{"formula": "Ge2NiSr", "sg": "Cmcm, #63", "case": "+2.4% biaxial strain in the (010) plane", "xc": "r²SCAN", "cell parameter a [angstrom]": 4.512, "b [angstrom]": 16.81, "cell length c [angstrom]": 4.279, "density ρ [g/cc]": 5.968, "mean NN distance [angstrom]": 2.587, "shortest Ge nearest-neighbour distance [angstrom]": 2.358, "experiment": "Ge2NiSr (Cmcm): a = 4.429, b = 17.42, c = 4.2 Å (single crystal, single-crystal X-ray diffraction, on the paper's own axes)"}
{"formula": "wurtzite CdO", "sg": "P63mc, #186", "xc": "r²SCAN", "cell parameter a [angstrom]": 3.652, "cell length c [angstrom]": 5.627, "density ρ [g/cc]": 6.562, "mean NN distance [angstrom]": 2.190, "mean interatomic distance between cadmium and its 4 nearest neighbouring atoms [angstrom]": 2.198, "experiment": "CdO (Fm-3m): density = 8.15 g/cm³ (293 K, crystalline)"}
{"formula": "K4Nb2S11", "sg": "Pca21", "xc": "r²SCAN+D4", "cell parameter a [angstrom]": 13.171, "b [angstrom]": 7.436, "cell length c [angstrom]": 17.938, "experiment": "a = 13.107, b = 7.471, c = 17.966 Å (293 K, diffraction, on the paper's own axes)"}
{"formula": "Al3InN8Sc4", "sg": "R3m, #160", "case": "Mg_Sc (site 2 of 4), 25% Mg", "xc": "r²SCAN", "cell parameter a [angstrom]": 3.071, "cell length c [angstrom]": 60.34, "average nearest-neighbor distance at the 6-coordinate dopant site [angstrom]": 2.225, "relative change in mean atomic volume [%]": -0.922}
{"formula": "AlGaInIr2PdTa3", "sg": "Pm, #6", "case": "+0.75% uniaxial strain along [001]", "xc": "r²SCAN", "cell parameter a [angstrom]": 7.551, "b [angstrom]": 2.923, "cell length c [angstrom]": 7.643, "density ρ [g/cc]": 14.16, "mean NN distance [angstrom]": 2.663, "shortest In nearest-neighbour distance [angstrom]": 2.703}
{"formula": "3R-S2W", "xc": "HSE06+D3", "cell parameter a [angstrom]": 3.144, "cell length c [angstrom]": 18.92, "density ρ [g/cc]": 7.623, "mean NN distance [angstrom]": 2.391, "shortest S nearest-neighbour distance [angstrom]": 2.391, "longest S–neighbour distance in the first coordination sphere [angstrom]": 2.391, "experiment": "a = 3.158, c = 18.49 Å (diffraction), density = 7.73 g/cm³ (3R)"}
{"formula": "lillianite (Bi2Pb3S6)", "xc": "B3LYP", "remark": "it relaxed far from the starting structure", "cell parameter a [angstrom]": 4.185, "b [angstrom]": 13.953, "cell length c [angstrom]": 21.158, "experiment": "a = 4.09, b = 13.58, c = 20.51 Å (diffraction, on the paper's own axes)"}
{"formula": "CuGeSr", "sg": "P-6m2, #187", "xc": "r²SCAN", "cell parameter a [angstrom]": 4.167, "cell length c [angstrom]": 4.661, "density ρ [g/cc]": 5.302, "mean NN distance [angstrom]": 2.720}
{"formula": "Pt5Cu", "sg": "Cmmm", "xc": "r²SCAN", "cell parameter a [angstrom]": 3.882, "b [angstrom]": 11.71, "cell length c [angstrom]": 3.883, "density ρ [g/cc]": 19.55, "mean NN distance [angstrom]": 2.716}
{"formula": "Sc4BiAs2", "sg": "P21/m", "case": "Sb substituting for Bi, 1 in 4", "xc": "r²SCAN", "cell parameter a [angstrom]": 3.953, "b [angstrom]": 12.88, "cell length c [angstrom]": 6.627, "average nearest-neighbor distance at the 6-coordinate dopant site [angstrom]": 3.006, "relative change in mean atomic volume [%]": -0.504}
{"formula": "C3Mo4Ta2", "sg": "C2/m, #12", "case": "-0.8% biaxial strain in the (001) plane", "xc": "r²SCAN", "cell parameter a [angstrom]": 10.79, "b [angstrom]": 3.046, "cell length c [angstrom]": 7.180, "density ρ [g/cc]": 11.25, "mean NN distance [angstrom]": 2.124, "shortest C nearest-neighbour distance [angstrom]": 2.106}
{"formula": "chalcopyrite CuGaSe2", "sg": "I-42d", "xc": "PBE", "cell parameter a [angstrom]": 5.678, "cell length c [angstrom]": 11.265, "experiment": "a = 5.6 Å (chalcopyrite, X-ray diffraction)"}
{"formula": "N4Sc2Zr3", "sg": "P-3m1, #164", "case": "In_Sc, 1 in 8", "xc": "r²SCAN", "cell parameter a [angstrom]": 3.233, "cell length c [angstrom]": 13.14, "average nearest-neighbor distance at the 6-coordinate dopant site [angstrom]": 2.318, "relative change in mean atomic volume [%]": 0.614}
{"formula": "Hf2Se4Te2Ti", "sg": "P3m1, #156", "xc": "r²SCAN+D3(BJ)", "cell parameter a [angstrom]": 3.756, "cell length c [angstrom]": 19.15, "density ρ [g/cc]": 6.925, "mean NN distance [angstrom]": 2.674}
{"formula": "Ca2Fe2O5", "sg": "Pnma, #62", "xc": "B3LYP", "cell parameter a [angstrom]": 5.503, "b [angstrom]": 14.792, "cell length c [angstrom]": 5.612, "experiment": "a = 5.425, b = 14.769, c = 5.598 Å (diffraction, on the paper's own axes)"}
{"formula": "Ga2In2N7Sc3", "sg": "R3m, #160", "case": "Si_N (site 3 of 7), 14.3% Si", "xc": "r²SCAN", "cell parameter a [angstrom]": 3.211, "cell length c [angstrom]": 57.49, "average nearest-neighbor distance at the 6-coordinate dopant site [angstrom]": 2.696, "relative change in mean atomic volume [%]": 9.492}
{"formula": "BiLi9Sb2", "sg": "Immm, #71", "case": "+0.75% biaxial strain in the (001) plane", "xc": "HSE06", "cell parameter a [angstrom]": 4.683, "b [angstrom]": 6.602, "cell length c [angstrom]": 13.92, "density ρ [g/cc]": 3.975, "mean NN distance [angstrom]": 2.834, "shortest Li nearest-neighbour distance [angstrom]": 2.825}